rhombohedral MgSnO3 (magnesium metastannate) in R3c, #161 by r2SCAN -> calculated minimum vertical gap between the valence and conduction bands 3.31 eV, bandgap calculated with spin–orbit coupling (SOC) 3.19 eV; vs experiment: MgSnO3 (phase not stated): optical gap 3.38 eV (film, direct allowed, spray-deposited from 1:1 Mg:Sn solution, annealed at 500 C, Tauc plot)
monoclinic NiPdAlF6 in C2/c, #15 by HSE06 -> calculated minimum vertical gap between the valence and conduction bands 3.39 eV
SrCuScTeSe2 in Cmcm by HSE06 -> calculated minimum vertical gap between the valence and conduction bands 1.25 eV, bandgap calculated with spin–orbit coupling (SOC) 1.01 eV, calculated min. direct gap (incl. SOC) 1.12 eV
monoclinic CoTa2O7 in C2/m, #12 by HSE06+D3 -> calculated minimum vertical gap between the valence and conduction bands 2.88 eV, density 7.15 g cm⁻³
rhombohedral Ba2La2ZnW2O12 in R-3, #148 by GW (G0W0@r2SCAN) -> calculated minimum vertical gap between the valence and conduction bands 5.21 eV, quasiparticle weight at the valence band maximum 0.77, quasiparticle renormalization factor Z at the CBM 0.80, bandgap calculated with spin–orbit coupling (SOC) 5.15 eV, calculated min. direct gap (incl. SOC) 5.15 eV; vs experiment: band gap 3.75 eV (powder, diffuse reflectance)
CoGe2F6 in C2/c by HSE06 -> calculated minimum vertical gap between the valence and conduction bands 5.04 eV
monoclinic BONH2 in P21/c, #14 by HSE06+D3 -> calculated minimum vertical gap between the valence and conduction bands 6.48 eV, density 1.71 g cm⁻³
cubic ordered Ba0.5Sr0.5TiO3 in Fm-3m, #225, at the r2SCAN geometry by r2SCANh -> calculated minimum vertical gap between the valence and conduction bands 3.03 eV; vs experiment: Ba0.5Sr0.5TiO3 (alloy, Pm-3m): smallest direct gap 3.96 eV (film, optical transmittance)
rhombohedral Ca3SnTe4 in R-3m, #166 by HSE06 -> calculated minimum vertical gap between the valence and conduction bands 1.91 eV
tetragonal Cs2PaI5Br in I4mm, #107 by HSE06 -> calculated minimum vertical gap between the valence and conduction bands 3.24 eV
monoclinic Na3Tm2BiS6 in C2/m, #12 by HSE06 (remark: 4f levels left out) -> calculated minimum vertical gap between the valence and conduction bands 3.94 eV
rhombohedral Li2NbI6 in R-3, #148 by HSE06 -> calculated minimum vertical gap between the valence and conduction bands 1.10 eV
monoclinic C2H8Cl3MnN in P21/c, #14 by HSE06 -> calculated minimum vertical gap between the valence and conduction bands 5.58 eV
monoclinic CsMn3O6 in C2, #5 by HSE06 -> calculated minimum vertical gap between the valence and conduction bands 2.68 eV
κ-sodium disilicate by HSE06 -> calculated minimum vertical gap between the valence and conduction bands 6.39 eV, bandgap calculated with spin–orbit coupling (SOC) 6.36 eV
monoclinic AgTeO3 in P21/c, #14 by HSE06 -> calculated minimum vertical gap between the valence and conduction bands 3.39 eV, bandgap calculated with spin–orbit coupling (SOC) 3.31 eV, calculated min. direct gap (incl. SOC) 3.36 eV
3R-tantalum diselenide in R3m, #160 by HSE06 -> calculated minimum vertical gap between the valence and conduction bands 0.56 eV
C6H5Cl2NaO4S in P21/c by HSE06 -> calculated minimum vertical gap between the valence and conduction bands 4.79 eV, bandgap calculated with spin–orbit coupling (SOC) 4.79 eV
HfGeO4 in I41/a by optB88-vdW -> calculated minimum vertical gap between the valence and conduction bands 4.17 eV
monoclinic CsLiBaI4 in P21/m, #11 by r2SCAN+rVV10 -> calculated minimum vertical gap between the valence and conduction bands 3.88 eV, bandgap calculated with spin–orbit coupling (SOC) 3.59 eV
monoclinic ordered Hg0.2Cd0.8O in C2/m, #12 by HSE06 -> calculated minimum vertical gap between the valence and conduction bands 0.62 eV, bandgap calculated with spin–orbit coupling (SOC) 0.25 eV, calculated min. direct gap (incl. SOC) 0.59 eV
trigonal ordered MoTe1.5S0.5 in P3m1, #156 by HSE06 -> calculated minimum vertical gap between the valence and conduction bands 0.81 eV, bandgap calculated with spin–orbit coupling (SOC) 0.54 eV, calculated min. direct gap (incl. SOC) 0.61 eV
alpha-sodium metaaluminate by HSE06 -> calculated minimum vertical gap between the valence and conduction bands 6.86 eV
tetragonal ZnBeO2 in I-42d, #122 by HSE06 -> calculated minimum vertical gap between the valence and conduction bands 4.60 eV